orthorhombic Pt2FeAl in Pmmm / DFT-r2SCAN / total DOS at the Fermi energy calculated with SOC 0.49 per eV per atom / atomization energy per atom with SOC 5.28 eV/atom
Ti2AlN in R-3m / DFT-r2SCAN / ħω_p 3.70 eV / Fermi velocity vF (rms) 3.99 ×10⁵ m/s / bulk resistivity × electron mean free path 15.7 ×10⁻¹⁶ Ω m² / minimum plasma frequency 3.66 eV / plasma frequency along the direction where it is highest 3.78 eV / electrical resistivity times electron mean free path (ρ·λ) for transport along the best axis 14.8 ×10⁻¹⁶ Ω m²
rhombohedral MnTi(BO3)2 in R-3 / r2SCAN+U / me* in the ab plane 13 m0 / electron effective mass along c 18 m0
NaCl-type ErP, ε_biax = +2.4% in the (110) plane / WC (remark: not the ground state; doubtful: the run may have ended in a false, metastable or unconverged electronic or spin state) / total magnetic moment per atom 1.39 Bohr magnetons per atom
A15 Nb3Te / DFT-r2SCAN / niobium electric field gradient (Vzz) -2.13 ×10²¹ V/m² / ηQ(Nb) 0.00 / absolute value of the nuclear quadrupole coupling constant of niobium 16.5 MHz / highest Nb NQR frequency 2.74 MHz / tellurium electric field gradient (Vzz) 0.00 ×10²¹ V/m²
rhombohedral ordered Mg0.5Zn0.5Se in R3m, Fe-on-Mg substitution (Fe(Mg)) / r2SCAN+rVV10 with HSE06 band edges / (+1/0) thermodynamic transition level above the valence band edge 1.12 eV / (+1/0) thermodynamic transition level below the conduction band edge 1.64 eV
rhombohedral LaH2Br in R-3m, strained +2.25% in shear between [11-20] and [0001] / HSE06+D3 / theoretical minimum direct energy gap 3.546 eV / energy relative to the unstrained structure 0.145 meV/atom / shear stress component 0.109 GPa
tetragonal SrCu2O4 in I41/a, Cu self-interstitial (Cu(i)) / r2SCAN with HSE06 band edges (remark: further charges may be stable) / ZPL position for hole capture by a center of charge +1 1.23 eV / Franck–Condon shift for hole capture at charge +1 0.15 eV / average phonon energy for hole capture in charge state +1 47 meV / lower bound on the HR factor for hole capture at charge +1 3.3 / classical barrier for nonradiative hole capture in charge state +1 1.92 eV / peak emission energy Eem for hole capture at charge +1 (if radiative) 1.08 eV
Cu3Au3Al2 in Immm / DFT-r2SCAN / real part of the dielectric constant at a wavelength of 633 nm -15 / ε″(633 nm) 8.6
triclinic ordered YSe1.75S0.25 in P1 / DFT-r2SCAN / single-crystal elastic constant C24 3.6 GPa / single-crystal elastic constant C25 0.1 GPa / single-crystal elastic constant C26 -0.6 GPa / single-crystal elastic constant C34 -0.6 GPa / single-crystal elastic constant C35 0.8 GPa / single-crystal elastic constant C36 -0.1 GPa
orthorhombic SiS2 in Pnnm / DFT (LDA) / V/N 16.3 Å3/atom; vs experiment: SiS2 (I-42d): volume 21.34 Å³/atom (diffraction)
tetragonal Fr3MoF7 in P4/mbm / r2SCAN+U / formation energy relative to the convex hull 0.0 meV/atom / ρ_calc 6.11 g/cm^3 / E_form (SOC) -2.938 eV/atom
rhombohedral Na3PmCl6 in R3 / r2SCAN+rVV10 / ΔE(VB1–VB2) 0.00 eV
MgCoGa5 in P4/mmm / DFT-r2SCAN / ħω_p 5.59 eV / Fermi velocity vF (rms) 6.86 ×10⁵ m/s / bulk resistivity × electron mean free path 12.1 ×10⁻¹⁶ Ω m² / minimum plasma frequency 5.50 eV / plasma frequency along the direction where it is highest 5.76 eV / electrical resistivity times electron mean free path (ρ·λ) for transport along the best axis 10.5 ×10⁻¹⁶ Ω m²
TaNb2Pt3 in Pmma / DFT-r2SCAN / formation energy per atom -0.72 eV/atom
Cs2PbCl6(110)/LaOCl(001) junction / r2SCAN+rVV10 / ideal work of separation (W_sep) 0.12 J m-2 / minimum atom–atom distance between film and substrate 3.12 angstrom / interface dipole barrier -0.52 eV